r²SCAN run on C5Ca4Rh3 (C2/m) finished: resistivity times mean free path along worst axis = 843 ×10⁻¹⁶ Ω m²
r²SCAN run on Ag2Ba3Pd4 (C2/m) finished: mean interband ε2 from 800 to 2500 nm = 9.9
r2SCAN with HSE06's shift run on Ge31Sb29S40 glass (at.%) (remark: a learned potential made the glass) finished: refractive index at 1550 nm = 3.840
r²SCAN run on antifluorite K2O (Fm-3m) finished: density = 2.43 g/cm³, energy above competing phases = -194 meV/atom, cohesive energy = 2.68 eV/atom; vs lab value: density = 2.32 g/cm³ (cubic, 298 K), cohesive energy = 189.2 kcal/mol, or 2.735 eV per atom (antifluorite)
r²SCAN run on BaP2V2 (I4/mmm) finished: formation energy = -1.02 eV per atom
DD-PBE0 run on ordered AlP0.2Sb0.8 (I-4), -2.4% equibiaxial strain in (001) finished: calculated smallest direct gap = 1.744 eV
r2SCAN+U run on F3LiMn (P3c1) (remark: the magnetic order is undecided) finished: magnetic moment = 0.33 μB per atom
r²SCAN run on DyPPt (P-6m2), (10-10) surface plane, outermost layer Dy, subsurface Pt finished: work function = 3.10 eV
LDA run on CaMoO4 (P21/c) finished: volume = 32.6 Å³ per atom; vs lab value: CaMoO4 (I41/a): volume = 12.98 Å³/atom (diffraction)
r2SCAN+rVV10 run on InS5Sr4 (I4) finished: nearest neighbours (In–S) = 2.82 Å, nearest neighbours (Sr–S) = 2.96 Å
r2SCAN+rVV10 run on Ag2BaSe4Te (I222) (remark: has imaginary modes; without LO-TO splitting) finished: highest zone-center phonon = 194 cm⁻¹
HSE06 run on NbVN2 (Pmm2), 1 + 1 superlattice finished: bulk modulus = 354 GPa
r2SCAN+rVV10 with HSE06 band edges run on platinum(111) coating on beryllium aluminate (100) finished: electron barrier = 5.95 eV
r2SCAN+rVV10 run on amorphous SiO2 on Si(001), slab 1 of 3 (remark: not checked against measurements) finished: electronic permittivity of the film along the normal = 2.17
r2SCAN+rVV10 run on cubic zirconia(111) with a tin(110) overlayer (remark: this method failed a lab check: work of separation) finished: work of separation = 0.423 J/m²
r2SCAN with HSE06 band edges run on AgAlS4Zn2 (I-42m), Li substitutional on Zn, at the allowed chemical potentials that minimize its formation energy finished: formation energy with Fermi level in mid gap = -0.10 eV
r2SCAN+rVV10 run on hercynite (Al2FeO4) finished: calculated band gap = 0.75 eV
r2SCAN+rVV10 run on Sr6As3O2 (I4/mmm) finished: plasma frequency = 1.56 eV, rms Fermi velocity = 2.25 ×10⁵ m/s, resistivity times mean free path = 47.8 ×10⁻¹⁶ Ω m², lowest plasma frequency = 0.73 eV, highest plasma frequency = 1.84 eV, resistivity times mean free path along best axis = 34.8 ×10⁻¹⁶ Ω m²
r²SCAN run on Ca2CuLaSr (P4/mmm) finished: elastic constant (C11) = 43.5 GPa, elastic constant (C12) = 11.2 GPa, elastic constant (C13) = 15.6 GPa, elastic constant (C33) = 49.0 GPa, elastic constant (C44) = 15.4 GPa, elastic constant (C66) = 10.1 GPa
HSE06 run on HoD3-type H3Sm, conduction electrons finished: Seebeck coefficient at 900 K (doping 1e+18 per cm³) = -51 μV/K, Seebeck coefficient at 900 K (doping 1e+19 per cm³) = -290 μV/K, Seebeck coefficient at 900 K (doping 1e+20 per cm³) = -150 μV/K
r2SCAN+rVV10 run on Bi6Ca2Sn (C2/m) finished: elastic constant (C46) = -4.4 GPa
r2SCAN+rVV10 run on CuC10N3H9Cl2 (C2) finished: shear modulus = 6.9 GPa, Young's modulus = 17.9 GPa, Poisson ratio = 0.30, density = 1.90 g/cm³, hydrostatic bulk modulus = 13.8 GPa, universal anisotropy index = 2.5
rVV10 run on CSi3Sn2 (Imm2), +1.5% equibiaxial strain in (100) finished: density of states within about 0.2 eV of the Fermi level = 0.180 states/eV per atom
r2SCAN+rVV10 run on S4Te2 (Cmc21), ISPIN = 1 finished: density = 3.91 g/cm³, cohesive energy = 2.83 eV/atom
r2SCAN+rVV10 run on AsBaPd2 (I41/amd) finished: unscreened plasma energy of free electrons = 2.77 eV, least unscreened plasma energy over polarisations = 2.07 eV, lowest plasmon = 9.39 eV, sunlight absorbed by an opaque piece = 58 %, daylight through a 10 nm film = 44 %, width of hyperbolic range = 0.17 eV
r²SCAN run on Nd3Ni6Si2 (Im-3m) finished: shear modulus = 60.5 GPa, Young's modulus = 154 GPa, Poisson ratio = 0.27, density = 7.95 g/cm³, hydrostatic bulk modulus = 114 GPa, universal anisotropy index = 0.21
r²SCAN run on PSc3 (Pnma) finished: elastic constant (C44) = 39.8 GPa, elastic constant (C55) = 65.1 GPa, elastic constant (C66) = 78.7 GPa
r²SCAN run on MnO4Tc (P2/c) finished: magnetic moment = 0.00 μB per atom
r²SCAN run on La2Ni2Pt5In (P4/mbm) finished: states at Fermi level with spin-orbit coupling = 0.73 per eV per atom
r2SCAN+rVV10 run on P2S7Tl2Y (C2/c) finished: hole mass (along b) = 0.94 m_e, hole mass (at 18° from a) = 2.7 m_e, hole mass (at 18° from the normal to the ab plane) = 3.7 m_e
r2SCAN+rVV10 run on MgZnTe2 (Cm), at 300 K finished: lattice thermal conductivity = 8.4 W/(m K), isotopically pure lattice thermal conductivity = 8.7 W/(m K), lattice thermal conductivity in 100 nm grains = 3.9 W/(m K), lattice thermal diffusivity = 6.6 mm²/s, isochoric heat capacity = 1.28 MJ/(m³ K), heat capacity weighted anharmonic linewidth percent of frequency = 0.97
r²SCAN run on Ga3Ir4Sr2Zn (P-4m2) finished: states at Fermi level with spin-orbit coupling = 0.36 per eV per atom